Task: estimate the DFT (r2SCAN) result for AgMnSc$_2$C [P4/mmm, no. 123].
Answer: mean atomic volume 16.3 Å^3/atom

Q: What does DFT (r2SCAN) give for RuThSi$_3$ [I4mm, no. 107]?
A: The mean atomic volume is 17.7 Å^3/atom.

Q: What does DFT (PBEsol) give for Sc2SnTe [R3m]?
A: The mean atomic volume is 25.0 Å^3/atom.

Q: What does DFT (r2SCAN) give for BiNbTi$_2$ [P4$_2$/mmc, no. 131]?
A: The mean atomic volume is 18.9 Å^3/atom.

Task: estimate the r2SCAN+rVV10 result for InBi$_3$S$_6$ [R3m, no. 160].
Answer: mean atomic volume 25.2 Å^3/atom

In the lab, unstrained AgInO2 (R-3m) shows a volume of 14.63 Å³/atom (diffraction).
Q: What does DFT (r2SCAN) give for delafossite silver indium oxide (uniaxial strain ε = -1% along [11$\bar{2}$0])?
A: The mean atomic volume is 14.7 Å^3/atom.

Task: estimate the DFT (r2SCAN) result for GaIn$_4$As$_4$Sb [R3m, no. 160].
Answer: mean atomic volume 28.6 Å^3/atom

Q: What does DFT (r2SCAN) give for AcLi$_2$NaP$_2$ [P$\bar{3}$m1, no. 164] ((0001) biaxial strain, ε = -3%)?
A: The mean atomic volume is 19.4 Å^3/atom.

Task: estimate the DFT (PBEsol) result for In$_3$BN$_2$P$_2$ [P$\bar{4}$m2, no. 115] ((001) biaxial strain, ε = +0.75%).
Answer: mean atomic volume 16.7 Å^3/atom

Q: What does mBEEF give for CoSc$_6$Se$_2$ [P$\bar{6}$2m, no. 189]?
A: The mean atomic volume is 19.7 Å^3/atom.

Task: estimate the DFT-LDA result for Al$_4$N$_3$P [P$\bar{4}$3m, no. 215] ((001) biaxial strain, ε = +1.5%).
Answer: mean atomic volume 12.5 Å^3/atom

Q: What does r2SCAN+U give for CrCuTeO$_6$ [P2$_1$, no. 4]?
A: The mean atomic volume is 10.5 Å^3/atom.

Task: estimate the r2SCAN0 result for PtSrTeO$_6$ [P312, no. 149].
Answer: mean atomic volume 13.9 Å^3/atom

Task: estimate the DFT (r2SCAN) result for Pd$_4$ZrCa$_3$ [P4/mmm, no. 123].
Answer: mean atomic volume 21.0 Å^3/atom

Task: estimate the hybrid DFT (HSE06) result for In$_4$PAsSb$_2$ [Cm, no. 8].
Answer: mean atomic volume 31.0 Å^3/atom

Experiment gives VO2 (P21/c) a volume of 9.79 Å³/atom (diffraction).
Task: estimate the PET-OMat-S (machine-learned potential) result for vanadium dioxide [Fm$\bar{3}$m, no. 225].
Answer: mean atomic volume 9.2 Å^3/atom

Q: What does DFT (r2SCAN) give for PmTh2Pd [Cmcm]?
A: The mean atomic volume is 28.9 Å^3/atom.

Q: What does DFT (r2SCAN) give for RhMgTeO$_6$ [P$\bar{3}$1c, no. 163]?
A: The mean atomic volume is 11.2 Å^3/atom.

In the lab, NiSi3P4 (I-42m) shows a volume of 17.22 Å³/atom (diffraction).
Task: estimate the DFT (r2SCAN) result for NiSi$_3$P$_4$ [Pmn2$_1$, no. 31].
Answer: mean atomic volume 17.3 Å^3/atom

Task: estimate the DFT (r2SCAN) result for Fe$_3$Zr [R$\bar{3}$m, no. 166].
Answer: mean atomic volume 14.3 Å^3/atom

Task: estimate the DFT (r2SCAN) result for AuPd$_6$Mg$_2$ [P4$_2$/mnm, no. 136].
Answer: mean atomic volume 15.5 Å^3/atom

When TaC (Fm-3m) is measured, the volume is 11.04 Å³/atom (diffraction).
Task: estimate the PET-MAD-S 1.6 (machine-learned potential) result for TaC [P-62m].
Answer: mean atomic volume 12.2 Å^3/atom

Q: What does DFT (r2SCAN) give for ZrIn$_2$Cl$_6$ [P$\bar{3}$m1, no. 164]?
A: The mean atomic volume is 29.0 Å^3/atom.

Task: estimate the DFT (r2SCAN) result for NbHfEuNaO$_6$ [F$\bar{4}$3m, no. 216].
Answer: mean atomic volume 13.1 Å^3/atom